Q: What does DFT-r2SCAN give for O$_\text{N}$-Be$_\text{B}$ in c-boron nitride?
A: The complex binding energy for Be$_\text{B}^{-1}$ + O$_\text{N}^{+1}$ → (Be$_\text{B}$-O$_\text{N}$)$^{0}$ (isolated defects minus complex) is 1.50 eV.

Q: What does DFT-HSE06 give for CuTa2W5 (Pm)?
A: The cell volume per atom is 15.9 Å^3/atom.

Task: estimate the DFT-r2SCAN result for the Y-Ni compound YNi$_{3}$ (R$\bar{3}$m).
Answer: Drude plasma frequency 2.76 eV, root-mean-square Fermi velocity 2.46 ×10⁵ m/s, ρλ 17.6 ×10⁻¹⁶ Ω m², plasma frequency along the direction where it is lowest 2.42 eV, maximum Drude plasma frequency 2.91 eV and ρλ along the most favorable axis 16.4 ×10⁻¹⁶ Ω m²

Task: estimate the DFT-PBEsol result for a (10$\bar{1}$1)-oriented surface of mu-Fe$_{7}$W$_{6}$ (film thickness 4.0 Å).
Answer: nearest-neighbor distance averaged over all atoms 2.409 angstrom, vertical distance between the film's topmost and bottommost nuclei 3.389 angstrom and shortest interatomic distance 2.331 angstrom

Task: estimate the r2SCAN+U shifted to the HSE06 gap result for MnFeSbO6 (P42nm).
Answer: refractive index at 589 nm (E ⊥ c) 2.43 and index of refraction along c at a wavelength of 589 nm 2.59

Task: estimate the r2SCAN with HSE06 band edges result for the Va$_\text{La}$ defect in lanthanum oxytelluride (I4/mmm) (at the allowed chemical potentials that minimize its formation energy).
Answer: formation energy at the VBM for charge state 0 4.23 eV, formation energy at the VBM for charge state -1 4.25 eV, formation energy at the VBM for charge state -2 4.32 eV and formation energy at the VBM for charge state -3 4.47 eV

Task: estimate the DFT-HSE06 result for the scandium indium oxide Sc$_{4}$In$_{2}$O$_{9}$ (P321).
Answer: enthalpy of formation -2.99 eV per atom

Q: What does r2SCAN+rVV10 give for ClI$_{4}$Tl$_{5}$ (I4)?
A: The energy above the convex hull is 34 meV per atom, the cohesive energy per atom is 2.68 eV per atom, the crystal density is 6.54 g/cm^3 and the ΔE$_{f}$ with SOC is -0.704 eV per atom.

Task: estimate the DFT-r2SCAN result for CaCoSi (P4/nmm).
Answer: T$_{c}$ (μ* = 0.10) 0.00 K and T$_{c}$ (μ* = 0.16) 0.00 K

Q: What does r2SCAN+rVV10 give for a (11$\bar{1}$)-oriented surface of potassium bismuth oxide K$_{6}$Bi$_{2}$O (C2/m)?
A: The γ$_{surf}$ is 0.31 J/m2.

Task: estimate the DFT-HSE06 result for the sodium strontium bismuth phosphide Na$_{3}$Sr$_{3}$Bi$_{2}$P (P$\bar{6}$2m).
Answer: calculated E$_{gap}$ 1.14 eV

Q: What does DFT-r2SCAN give for Ge3Si4 (R-3m)?
A: The lowest zone-centre optic mode frequency (negative when imaginary) is 49.86 1/cm, the mean κ$_{lat}$ (T = 300 K) is 76.21 W/mK, the 300 K lattice thermal conductivity (LTC) transverse to the c axis is 84.11 W/mK, the κ$_{L}$ along the c axis at room temperature is 60.41 W/mK and the average κ$_{L}$ at room temperature (isotopically pure) is 89.10 W/mK.

Q: What does DFT-HSE06 give for C$_{10}$H$_{6}$Br$_{2}$ (Pnma)?
A: The calculated E$_{gap}$ is 2.05 eV.

Task: estimate the DFT-r2SCAN result for the strontium calcium platinum germanide Sr$_{2}$CaPt$_{4}$Ge$_{3}$ (P$\bar{4}$m2).
Answer: L* 73, a* value -1, b* (CIELAB color) 8 and CIELAB chroma 8

Q: What does DFT-r2SCAN give for CaTiF6 (Fm-3m)?
A: The bulk modulus B$_{0}$ is 64 GPa.
When it is measured, the bulk modulus is 29 GPa (powder, 295 K, high-pressure X-ray diffraction).

Q: What does DFT-r2SCAN give for the (211) surface of TiTa3N4 (Pm-3m) (ending in half a plane of Ta2N2 over TiTaN2)?
A: The isotropic surface stress f (tensile positive) is 0.9 N/m.

Task: estimate the DFT-r2SCAN result for the Sn$_\text{Cu}$ defect in wurtzite-stannite CdCu$_{2}$S$_{4}$Si (on 1 of 8 sublattice sites).
Answer: a-axis lattice constant 7.528 angstrom, b-axis length 6.613 angstrom, lattice parameter c 6.382 angstrom, average distance from the dopant site to its 4 nearest neighbors 2.768 angstrom and change in average atomic volume 3.917 %

Task: estimate the DFT-HSE06 result for the rubidium zinc sulfide Rb$_{2}$Zn$_{3}$S$_{4}$ (Ibam).
Answer: high-frequency dielectric constant 4.08, refractive index 2.02, refractive index anisotropy (Δn) 0.150, electronic zero-frequency reflectivity R(0) 0.114 and α$_{el}$ 26.1 Å³ per formula unit

Q: What does DFT-r2SCAN give for Ba3Mg2Ag2Au4 (P-3m1)?
A: The shortest Mg–Au bond length is 2.67 angstrom, the shortest Ag–Au bond length is 2.75 angstrom and the shortest Ba–Au bond length is 3.40 angstrom.

Task: estimate the r2SCAN+D3(BJ) result for a sheet of MoVS3Se (Cm) (1 layer).
Answer: cleavage energy E$_{cl}$ 0.50 J/m2

Task: estimate the r2SCAN+rVV10 with HSE06 band edges result for the Va$_\text{F}$ defect in B$_{2}$F$_{2}$O$_{3}$Sn (P31m) (at the allowed chemical potentials that minimize its formation energy) (remark: further charges may be stable).
Answer: defect formation enthalpy with the Fermi energy at midgap 0.99 eV

Q: What does rVV10 give for the zirconium molybdenum sulfide ZrMo$_{2}$S$_{8}$ (P$\bar{3}$m1)?
A: The cell volume per atom is 25.7 Å^3/atom.

Task: estimate the r2SCAN+rVV10 result for orthorhombic SrNbO$_{3}$(010)/hexagonal MoSe$_{2}$(0001).
Answer: minimum distance across the interface d$_{min}$ 3.16 angstrom and interface dipole potential step ΔV -2.08 eV

Q: What does HSE06 + SOC give for the silver tantalum sulfide AgTaS$_{3}$ (Cmcm)?
A: The maximum hole effective mass over all directions is 0.99 m₀, the valence-band density-of-states effective mass is 0.58 m₀ and the 300 K effective density of valence-band states N$_{V}$ is 1.1e+19 cm^-3.

Task: estimate the DFT-r2SCAN result for a (100)-oriented surface of AlAs$_{4}$CuSi$_{2}$ (Pc) (remark: may be polar).
Answer: γ$_{surf}$ 0.76 J/m2

Q: What does DFT-r2SCAN give for Li2AgInCl6 (R3)?
A: The conduction-band density-of-states effective mass is 0.55 m₀, the N$_{C}$ (300 K) is 1e+19 cm^-3, the spacing of the two lowest CBs is 2.68 eV, the effective mass (holes) is 6.2 m₀, the valence-band density-of-states effective mass is 6.9 m₀ and the 300 K effective density of valence-band states N$_{V}$ is 4.6e+20 cm^-3.

Task: estimate the at 1550 nm, r2SCAN carried to HSE06's gap by Miller's rule result for cadmium tetraiodomercurate(II) (I$\bar{4}$) (wavelength: 1550).
Answer: maximum phase-matched effective nonlinear coefficient at 1550 nm 0.00 pm/V, phase-matched figure of merit d_eff²/n³ at 1550 nm 0.00 pm²/V², powder SHG coefficient at 1550 nm 16.38 pm/V and largest nonlinear optical coefficient d at 1550 nm with all waves polarised in the same direction 22.37 pm/V

Q: What does r2SCAN+rVV10 give for C4H12BN (P-1)?
A: The enthalpy of formation is -0.21 eV per atom.

Q: What does DFT-r2SCAN give for the silver iridium oxide Ag$_{2}$IrO$_{5}$ (C2/c)?
A: The average Bader volume of Ag is 15.2 Å³, the average Bader volume of Ir is 10.5 Å³ and the average Bader volume of O is 11.2 Å³.

Q: What does DFT-r2SCAN give for C$_{2}$OTi$_{4}$ (C2/m)?
A: The electric field gradient V$_{zz}$ at C is 0.18 ×10²¹ V/m², the quadrupole asymmetry parameter for carbon is 0.86, the electric field gradient V$_{zz}$ at O is -2.06 ×10²¹ V/m², the quadrupole asymmetry parameter for oxygen is 0.72, the absolute value of the nuclear quadrupole coupling constant of oxygen is 1.28 MHz and the highest nuclear quadrupole resonance frequency of oxygen is 0.354 MHz.

Task: estimate the r2SCANh result for magnesium orthogermanate (P4$_{1}$22).
Answer: calculated E$_{gap}$ 5.60 eV
In experiments on Mg2GeO4 (spinel, Fd-3m), the optical gap is 5.1 eV (film, spectroscopic ellipsometry).

Task: estimate the DFT-r2SCAN result for a (010)-oriented surface of gallium aluminum phosphide Ga$_{2}$AlP$_{3}$ (Cc) (film thickness 11.6 Å).
Answer: surface ionization potential (IP) 5.67 eV